{"compound": "Be2(BO3)(OH)", "space_group": "Pbca", "measured": "volume 8.27 Å³/atom (diffraction)", "method": "DFT (PBE)", "cell volume per atom [Å³/atom]": 8.5}
{"compound": "SnZnRuCo", "space_group": "F-43m", "method": "DFT (r2SCAN)", "DOS at the Fermi level [per eV per atom]": 0.27}
{"compound": "YLa₂C₆", "space_group": "C2/m", "method": "DFT (r2SCAN)", "electric field gradient Vzz at La [×10²¹ V/m²]": -16.9, "ηQ(La)": 0.27, "absolute value of the nuclear quadrupole coupling constant of lanthanum [MHz]": 84.2, "highest nuclear quadrupole resonance frequency of lanthanum [MHz]": 17.9, "electric field gradient Vzz at Y [×10²¹ V/m²]": -13.5, "ηQ(Y)": 0.16}
{"compound": "AlNiFeHf", "space_group": "F-43m", "method": "DFT (r2SCAN)", "absorption cross section per unit volume of a small sphere in water from 400 to 700 nm [μm²/μm³]": 15, "absorption cross section per unit volume of a small sphere in water from 700 to 1350 nm [μm²/μm³]": 6.6}